DD-RSH-CAM run on ZrS2 (P6_3mc), point defect F_S, site 2a at 0 0 0.12 finished: transition level ε(+1/0) measured from the VBM = 1.96 eV, transition level ε(+1/0) measured down from the CBM = 0.02 eV
r2SCAN run on SrPtSn (Pnma) finished: wavelength of the dip in R(λ) = 510 nm, reflectance at the dip minimum = 39 %
r2SCAN run on Hf2InP (R3m) finished: volume per atom = 20.6 Å³ per atom
r2SCAN run on Zr4PdAl (I422) finished: shear modulus = 18.0 GPa, Young's modulus E = 51.3 GPa, Poisson's ratio σ = 0.43, calculated density = 6.73 g/cm^3, bulk modulus −V(∂P/∂V) = 116 GPa, A^U = 2.6
r2SCAN run on Tl2Ca2O5 (Cmc2_1) finished: electron effective mass = 0.36 m₀
r2SCAN run on Ni7SnSb2 (I4/mmm) finished: g(EF) = 0.31 per eV per atom
optB88-vdW run on RbBa2P5O15 (Pc) finished: enthalpy of formation = -2.62 eV/atom
r2SCAN+U run on MnTiTeO6 (P-31c) finished: EFG tensor eigenvalue Vzz for Mn = 0.022 ×10²¹ V/m², asymmetry parameter η of the Mn EFG tensor = 0.00, Mn quadrupolar coupling constant CQ (absolute value) = 0.177 MHz, highest ν_NQR(Mn) = 0.053 MHz, EFG tensor eigenvalue Vzz for Ti = 2.87 ×10²¹ V/m², asymmetry parameter η of the Ti EFG tensor = 0.00
r2SCAN run on Ra2CeOsO6 (Fm-3m) finished: E_above_hull = 0.0 meV/atom, atomisation energy per atom = 5.87 eV/atom, calculated density = 9.36 g/cm^3, heat of formation with spin-orbit effects included = -2.667 eV/atom
a fit to the RPA's screening (on r2SCAN's bands) run on Bi2O3 (P6_4) finished: range-separation parameter = 1.09 Å⁻¹
HSE06 run on NdBrCl2 (P2_1/m) (remark: 4f levels left out) finished: calculated Eg^dir = 4.97 eV
vdW-DF-cx run on ottemannite Sn2S3 finished: calculated band-gap energy = 0.42 eV; vs measured: band gap 1.15 eV (powder, optical measurement)
r2SCAN with HSE06 band edges run on ZrSiO4 (I4_1/amd), point defect Si_i finished: no-phonon line energy for hole trapping by the defect in charge state 0 = 4.20 eV, dFC (hole capture, initial charge state 0) = 1.29 eV, mean phonon energy Eph for capture of a hole by the 0 charge state = 65 meV, classical barrier height Eb for nonradiative h⁺ capture at q = 0 = 1.63 eV, luminescence peak if a centre of charge 0 captures a hole radiatively = 2.90 eV, luminescence band width at 300 K for capture of a hole by the defect with charge 0 = 0.74 eV
r2SCAN run on SrRh6SiAs3 (P-6m2) finished: superconducting gap Δ = 0.024 meV, London length λL = 68 nm, coherence length = 2400 nm, γ (with electron-phonon mass enhancement) = 17 mJ/(K² mol of formula units), N_↑(EF) + N_↓(EF) = 0.47 per eV per atom, unscreened plasma energy ħω_pl = 3.4 eV
r2SCAN+rVV10 run on TeSe2 (P2) finished: elastic constant C44 = 7.1 GPa, elastic constant C55 = 24.1 GPa, elastic constant C66 = 22.3 GPa, elastic constant C15 = 1.9 GPa, elastic constant C25 = 9.1 GPa, elastic constant C35 = -9.0 GPa
r2SCAN+U run on BaGaCr2O8 (P-3) finished: bulk modulus = 38 GPa
r2SCAN+rVV10 run on Rb4Au2BiP (Amm2) finished: electron m* (∥ a) = 0.29 m₀, effective mass of electrons along the crystallographic b axis = 0.56 m₀, effective electron mass in the c direction = 0.81 m₀
r2SCAN run on Ba3Al2HfO8 (P-3m1) finished: shear modulus = 61.9 GPa, Young's modulus E = 157 GPa, Poisson's ratio σ = 0.27, calculated density = 6.05 g/cm^3, bulk modulus −V(∂P/∂V) = 112 GPa, A^U = 0.81
r2SCAN+rVV10 run on CuZnTe2 (I-42d) finished: Zn quadrupolar coupling constant CQ (absolute value) = 0.285 MHz, highest ν_NQR(Zn) = 0.085 MHz, EFG tensor eigenvalue Vzz for Te = -2.75 ×10²¹ V/m², asymmetry parameter η of the Te EFG tensor = 0.96
r2SCAN+rVV10 run on C8H18N2NiO6 (P21) finished: valence band effective density of states Nv at 300 K = 4.3e+20 cm⁻³, energy offset ΔE to the next same-spin valence band = 0.00 eV, separation of the valence-band edges of the two spin channels = 0.22 eV
r2SCAN run on amorphous Ta50N30Si20 (remark: a learned potential made the glass; this method failed its lab check) finished: total thermal conductivity at 300 K = 3.24 W/m-K, electronic part of the thermal conductivity (κel) at 300 K = 2.81 W/m-K, κL(300 K) = 0.43 W/m-K
HSE06 run on Li2ZnGeTe4 (I-42m) finished: volume per atom = 29.5 Å³ per atom
r2SCAN run on Gd2Cu2O2TeSe (P4mm) finished: per-atom electron population of the occupied Gd(5d) states = 1.4, gadolinium 5d band centre (filled states only, valence band top at zero) = -4.61 eV, per-atom electron population of the occupied Gd(4f) states = 7.1, gadolinium 4f band centre (filled states only, valence band top at zero) = -5.06 eV, per-atom electron population of the occupied Cu(3d) states = 9.8, copper 3d band centre (filled states only, valence band top at zero) = -2.41 eV
r2SCAN run on LaYIr4Si4 (P4/mmm), 193Ir Mössbauer effect finished: iridium isomer shift referenced to metallic iridium = -0.09 mm/s